DFT results

Compound	Space group	Case	measured	Method	low-frequency dielectric constant
Ba2 Ca1 O6 W1	C2/m, no. 12	ε_[001] = +2%, uniaxial	-	r2SCAN	26.4
Cd1 Mg1 S1 Se1	Pmm2, no. 25	-	-	r2SCAN	7.9
perovskite MnVO3	Pnma, no. 62	-	-	r2SCAN+U, with HSE06's ε∞	69.9
spinel ZnGa2O4	Fd-3m	-	static permittivity = 10.5 (microwave Hakki-Coleman resonator)	HSEsol	10.1
Cu1 O3 Se1	P-1, no. 2	-	-	r2SCAN and HSE06	6.5
Se2 Tl1 Y1	P63/mmc, no. 194	under biaxial strain of +1% in the (0001) plane	-	r2SCAN	21.6
As1 Be1 K2 P1 Rb2	R3m, no. 160	ε_[11-20] = -1%, uniaxial	-	r2SCAN	7.8
O4 W1 Zn1	P2/c, no. 13	-	static permittivity = 15 (microwave permittivity)	r2SCANh	17.3